Calculated properties

Calculations on TaV2WB2 (Amm2, #38) with r2SCAN yield a ρ of 11.58 g cm⁻³, a decomposition energy (negative if stable) of 85 meV atom⁻¹, an atomization energy per atom of 6.87 eV/atom and a Fermi-level density of states of 0.38 per eV per atom.
Calculations on holes in NaGe2N3 (Cmc21) with HSE06 + SOC yield a max. power factor/τ (T = 300 K) of 29 ×10¹⁰ W/(m K² s), a max. power factor/τ (T = 600 K) of 45 ×10¹⁰ W/(m K² s) and a max. power factor/τ (T = 900 K) of 47 ×10¹⁰ W/(m K² s).
With PBEsol, we obtain for Sc3FeO (Pm-3m, #221) (under biaxial strain of -1.5% in the (111) plane, other dimensions fixed) (remark: without LO-TO splitting) an ω_max(Γ) of 531 cm⁻¹.
With r2SCAN, we obtain for ordered Zr0.875Ti0.125N (Fm-3m, #225) an atomic volume of 11.8 Å3/atom.
Calculations on a vacant Ge site in InGeS3 (P-31m, #162) with r2SCAN+rVV10 with HSE06 band edges (remark: further charges may be stable) yield a (+2/+1) CTL above the VBM of 0.52 eV, a (+2/+1) CTL below the CBM of 1.39 eV, a (+1/0) CTL above the VBM of 0.78 eV, a (+1/0) CTL below the CBM of 1.13 eV, a (0/-2) CTL above the VBM of 1.19 eV and a (0/-2) CTL below the CBM of 0.72 eV.
Calculations on LaNb2Ru3 (P4/mmm) with HSE03 yield a calculated Eg of 0.00 eV.
With r2SCAN+U, we obtain for Ca2CoF6 (P21/c) (at 300 K) a median phonon mean free path for heat conduction of 11 nm, a median phonon group velocity (heat-carrying modes) of 2.5 km s⁻¹ and a median lifetime of heat-carrying phonons of 3.9 ps.
With HSE06 + SOC, we obtain for Ag2GeO3 (P212121, #19) an undoped electrical conductivity over relaxation time at 900 K of 0.0032 ×10¹⁸ per Ω m s.
Calculations on C16H22Br2N2 (P-1) with r2SCAN+rVV10 yield a first-neighbor distance r(C–H) of 1.08 Å, a first-neighbor distance r(C–N) of 1.35 Å and a first-neighbor distance r(H–Br) of 2.72 Å.
Calculations on chalcopyrite NaPN2 (at a temperature of 600 K) with r2SCAN yield a 3rd-order/2nd-order force ratio in percent for thermal displacements with classical statistics of 18, a percentage contribution of four-phonon processes to the scattering of heat-carrying phonons of 13 and a coherences' conductivity κC as a percentage of total lattice thermal conductivity of 8.
With r2SCAN, we obtain for MgPd6Ag2 (P42/mnm, #136) a 450 nm reflectance of 55 %, a 550 nm reflectance of 61 %, a 633 nm reflectance of 64 % and a 650 nm reflectance of 64 %.
Calculations on the RhAuGa3 (110) surface (C2/m, #12) (13.1 Å slab) with HISS yield a calculated Eg of 0.00 eV.
With r2SCAN, we obtain for Ce2UPu3P6 (C2/m, #12) a magnitude of the spin contribution to the cerium magnetic moment in the presence of SOC of 0.78 μB, a magnitude of the spin contribution to the uranium magnetic moment in the presence of SOC of 2.02 μB, a magnitude of the spin contribution to the plutonium magnetic moment in the presence of SOC of 4.47 μB and a total spin moment (SOC included) of 18.46 μB per formula unit.
With r2SCAN, we obtain for Cd4HgS4Te (Imm2, #44) an atomic volume of 27.4 Å3/atom.
Calculations on NdCuSi (P63/mmc, #194) with r2SCAN yield an atomic volume of 20.3 Å3/atom. Experimentally, it has a volume of 20.01 Å³/atom (diffraction).
With r2SCAN, we obtain for KPO3NH3 (P21/c) a maximum phonon wavenumber of 3104 cm⁻¹, a maximum longitudinal phonon frequency at the Gamma point of 3104 cm⁻¹, a mean vibrational frequency of 896 cm⁻¹, a Debye temperature ΘD based on the mean phonon frequency ⟨ω⟩ of 1719 K, a largest gap in the vibrational density of states (VDOS) of 1301 cm⁻¹ and a phonon zero-point energy EZP of 166.7 meV atom⁻¹.
Calculations on ZnMn3O7 (R-3) with r2SCAN+U yield a calculated direct gap Eg^dir of 2.16 eV.
With r2SCAN, we obtain for Ni2RhPt (P4/mmm) a spectral width of the indefinite-permittivity range of 0.00 eV and an average interband dielectric loss factor ε″ over the 800–2500 nm band of 52.
With PBEsol, we obtain for FeIr3 (Pm-3m, #221) (ε_biax = +0.75% in the (111) plane) an atomic volume of 13.5 Å3/atom.
Calculations on Ca2AgO6I (R3) (+4.5% uniaxial strain along [1-100]) with PBEsol (remark: without LO-TO splitting) yield an ω_max(Γ) of 654 cm⁻¹.
With r2SCAN, of the electrons alone, at long wavelengths, we obtain for Na2ZnSiO4 (Pc, #7) a birefringence δ of 0.020 and an index of refraction of 1.625.
With r2SCAN, we obtain for Co4Al13 (C2/m) an atomic volume of 13.9 Å3/atom. As measured, Co4Al13 (Pmn21) has a volume of 14.27 Å³/atom (diffraction).
With r2SCAN, we obtain for Ni4SnSe8 (F-43m, #216) a first-neighbor distance r(Ni–Se) of 2.39 Å and a first-neighbor distance r(Sn–Se) of 2.55 Å.
With r2SCAN+rVV10, we obtain for tetragonal SnO2(100) grown on cubic KCl(100) a W_sep of 0.326 J m-2, a smallest cross-interface atomic separation of 2.61 Å and a dipole potential step across the interface of 1.96 eV.